First-principles data

Formula, Space group, Case, Theory, Remark, Result, experiment
Ti3ZnGa2Al4, Cmmm, -, r2SCAN, -, bulk modulus 118 GPa, -
RbYI3, P63/m, -, r2SCAN+rVV10, -, formation energy -1.53 eV/atom, -
Cu3Au-type Ag3Au, -, on the lattice of Ag3In, BLYP, doubtful, density of states within about 0.2 eV of the Fermi level 0.315 states/eV per atom, -
cubic ReO3, Pm-3m, "+2.4% biaxial strain in the (001) plane, other dimensions held", PBE, -, "mean Fermi velocity 8.295 10⁵ m/s; energy relative to the unstrained cell 30.67 meV/atom; mean in-plane stress, positive in tension 14.17 GPa", -
LiSmS2, R-3m, -, r2SCAN+rVV10, -, density 4.34 g/cm³; energy above competing phases -2 meV/atom, -
Rb2Nb2O5S, P4mm, -, r2SCAN+rVV10, -, bulk modulus 70 GPa, -
Ba2Ru2HgAs2, P4/mmm, -, r2SCAN+rVV10, -, net magnetic moment 0.00 μB/atom, -
LiZnN, F-43m, -, MACE-MPA-0 (machine-learned potential), -, volume 9.8 Å³/atom, volume = 9.67 Å³/atom (diffraction)
KAgTe, P4/nmm, -, DD-r2SCANH with spin-orbit coupling, -, excess of the least direct gap over the band gap by DD-r2SCANH 0.00 eV, -
Mo2SSe2Te, P3m1, +6.75% shear strain between [11-20] and [0001], LDA, -, lowest optical phonon at the zone centre (negative if imaginary) 18.34 cm⁻¹, -
Mo2SSe3, -, "freestanding sheet, -1.5% biaxial strain in its plane", r2SCAN, -, "hole mass (harmonic mean over directions) 0.631 m_e; energy relative to the unstrained cell 7.217 meV/atom; mean in-plane stress, positive in tension -2.419 N/m", -
Pd5InSe, P4/mmm, -, r2SCAN, -, formation energy -0.41 eV/atom, -
Pd2In3Pb, Pmma, -, "a learned potential, Reuss's bound at 300 K, on a structure that the potential relaxed and DFT didn't", -, Reuss bulk modulus at 300 K by a learned potential 76.8 GPa, -
LiSi8, P-6m2, -, "r2SCAN, harmonic", -, "lowest optical phonon at Γ (negative if imaginary) by r2SCAN 100 cm⁻¹; highest phonon at Γ without the LO shift by r2SCAN 491 cm⁻¹; lowest phonon among the waves that double the cell (negative if imaginary) by r2SCAN 30 cm⁻¹; most imaginary phonon (negative, or 0 if there is none) by r2SCAN 0 cm⁻¹; top of the phonon spectrum by r2SCAN 491 cm⁻¹; mean phonon frequency by r2SCAN 305 cm⁻¹", -
ScGaAl2N4, P4mm, -, PBEsol, -, lowest optical phonon at the zone centre (negative if imaginary) 149.3 cm⁻¹, -
caesium hexafluoroantimonate (CsSbF6), R-3, -, r2SCAN, -, hole self-trapping energy 1.60 eV; depth of the self-trapped hole's level 4.26 eV, -